Computed values

Compound, Symmetry, Case, Method, Average volume per atom [Å³ per atom], measured
NaCuZr2F11, #2, -, r2SCAN, 14.0, -
Au2RhSn, #123, -, r2SCAN, 17.2, -
rock-salt MgSe, Fm-3m, -, PET-OMAD-S (machine-learned potential), 20.2, -
Pd8InGa2, #12, -, r2SCAN, 15.2, -
Mg2Hg3S5, #119, -, r2SCAN, 24.6, -
Ra2Mn3Bi2O2, #139, -, r2SCAN, 24.0, -
B5P2AsSb2, #5, -, PBEsol, 14.2, -
Nb5Ni, Cmmm, +2% biaxial strain in the (001) plane, HSE06, 17.0, unstrained Nb5Ni (Fd-3m): volume = 16.44 Å³/atom (diffraction)
ScZr2In3, #65, -2.4% biaxial strain parallel to (010), PBEsol, 20.8, -
Pd4PtIn, Cmmm, -, r2SCAN, 15.7, -
ZnIn2SSe3, P1, -, HSE06, 27.0, -
K2HfWO6, #225, -, HSE06, 12.9, -
BaLaAuS3, #63, -, r2SCAN+rVV10, 25.6, -
Sc3Ir3Rh3AlGa2, #44, -, MACE-MPA-0 (machine-learned potential), 15.2, -
Mn3P, #82, -, SevenNet-l3i5 (machine-learned potential), 10.9, volume = 12.13 Å³/atom (diffraction)
InGaN2, #156, under an applied pressure of 1.5 GPa, PBEsol, 13.3, -